First-principles data

compound	space group	system	theory	remark	result	experiment
Nb4RuIr3	Pmmm	-	r²SCAN	-	average interband ε₂ between 800 and 2500 nm 20	-
Ti2MoAu	Fm-3m	-	LDA	without LO-TO splitting	highest-frequency Γ mode without LO–TO splitting 240 cm⁻¹	-
orthorhombic Be₄Ge₃O₁₀	Pmn2₁	-	r²SCAN	-	compression modulus 227 GPa	-
tetragonal BaVMnP₂	I4̄m2	-	GGA-PBEsol	doubtful	mean atomic volume 18.6 Å³/atom	-
melt-quenched amorphous HfSiO₄	-	Mo on the Hf site, mean over sites	HSE06	this method failed its lab check; a learned potential made the glass	(+2/+1) charge transition level above the VBM 1.96 eV; (+2/+1) charge transition level below the CBM 3.98 eV; (+1/0) charge transition level above the VBM 2.85 eV; (+1/0) charge transition level below the CBM 3.08 eV; (0/−1) charge transition level above the VBM 3.76 eV; (0/−1) charge transition level below the CBM 2.18 eV	-
monoclinic La₄NiCu₃	Pm	-	r²SCAN	-	ρλ along the worst axis 22.1 ×10⁻¹⁶ Ω m²	-
orthorhombic Y₂ScInN₄	Cmmm	-	GGA-PBEsol	doubtful	static dielectric constant κ 94.7	-
AgCr4SnSe8	F-43m	at 300 K	r²SCAN	-	frequency ω at which the normalized cumulative κL of 100 nm grains reaches 50% 45 cm⁻¹; frequency ω at which the normalized cumulative κL of 100 nm grains reaches 90% 119 cm⁻¹	-
monoclinic FePt₂Ni₈	C2/m	-	EAM (force field)	-	lowest zone-center optical phonon frequency (negative if imaginary) 89.86 cm⁻¹	-
tetragonal SrPdAuAg	I4̄m2	-	HSE06	-	average DOS within approximately ±0.2 eV of the Fermi level 0.224 states/eV per atom; Fermi velocity averaged over the Fermi surface 9.924 10⁵ m/s	-
hexagonal Ni₂Mo₃O₈	P6₃mc	-	r²SCAN	-	maximum local magnetic moment 1.64 μ_B; net magnetization 0.33 T; ferromagnetic stabilization energy relative to the lowest competing magnetic order 2 meV per magnetic atom	ordered moment 1.47 μB (hexagonal, polar honeycomb M2Mo3O8 type, single crystal, for Ni, 2 K, single-crystal neutron diffraction)
K3Hg2PtO6	C2/m	-	HSE06	-	largest sphere-integrated Pt moment magnitude 0.29 μ_B; largest sphere-integrated O moment magnitude 0.11 μ_B	-
monoclinic potassium pyrosulfate (K₂S₂O₇)	C2/c	-	r²SCAN	-	main component Vzz of the EFG tensor at K 1.29 ×10²¹ V/m²; (Vxx − Vyy)/Vzz at the K site 0.88; magnitude of the K quadrupole coupling constant 1.89 MHz; K NQR frequency ν_NQR (highest line) 1.06 MHz; main component Vzz of the EFG tensor at S 7.90 ×10²¹ V/m²; (Vxx − Vyy)/Vzz at the S site 0.11	-
tetragonal Y₄NiAg₃	P4/mmm	-	r²SCAN	-	heat of formation -0.31 eV/atom	-
Li2PdSi	P42/mmc	(100) surface	r²SCAN	-	surface energy σ 0.82 J/m2	-
half-Heusler LuNiSb	F-43m	-	r²SCAN	signs depend on the cell's orientation	d14 coefficient for second-harmonic generation -217 pm/V	-
cubic Ba₂FeUO₆	Fm3̄m	-	r2SCAN+U	-	number of 5f electrons per uranium atom in filled states 2.7; VBM-referenced center of mass of the occupied U 5f partial DOS -1.56 eV; number of 2p electrons per oxygen atom in filled states 5.0; VBM-referenced center of mass of the occupied O 2p partial DOS -2.85 eV	-
monoclinic PuVBr₆	C2/m	-	r2SCAN+U+rVV10	-	net magnetization 0.34 T; spin polarization at the Fermi level 100 %	-
tetragonal BaIn₆Sn	P4/mmm	-	r²SCAN	-	number of 5p electrons per barium atom in filled states 6.0; normalized first moment of the occupied Ba 5p projected density of states about EF -14.66 eV; number of 5s electrons per indium atom in filled states 1.2; normalized first moment of the occupied In 5s projected density of states about EF -5.52 eV; number of 5p electrons per indium atom in filled states 2.1; normalized first moment of the occupied In 5p projected density of states about EF -3.09 eV	-
shcherbinaite (vanadium pentoxide)	-	N on the O site, site 4e at 0.25 0.57 1.0	r2SCAN+rVV10 with HSE06 band edges	-	(+3/+2) charge transition level above the VBM 1.75 eV; (+3/+2) charge transition level below the CBM 1.51 eV	-
cubic ZrRu₂	Fd3̄m	-	r²SCAN	-	interband imaginary permittivity ε″ at 3 eV 15; interband imaginary permittivity ε″ at 5 eV 12	-
BaSr2SnCl8	Pmmm	-	r2SCAN+rVV10	-	main component Vzz of the EFG tensor at Ba 0.62 ×10²¹ V/m²; (Vxx − Vyy)/Vzz at the Ba site 0.20; magnitude of the Ba quadrupole coupling constant 3.52 MHz; Ba NQR frequency ν_NQR (highest line) 1.77 MHz; main component Vzz of the EFG tensor at Sr -0.33 ×10²¹ V/m²; (Vxx − Vyy)/Vzz at the Sr site 0.21	-
tetragonal Cu₂ZnCl₄	P4̄2m	-	LDA	-	heat of formation -0.87 eV/atom	-
defect chalcopyrite zinc aluminum telluride	-	-	r²SCAN	-	LTC in the direction of easiest heat flow at 300 K from the phonon Boltzmann equation at the r2SCAN level 6.60 W/(m·K); lattice thermal conductivity enhancement on isotopic purification at 300 K (r2SCAN) 3.2 %	-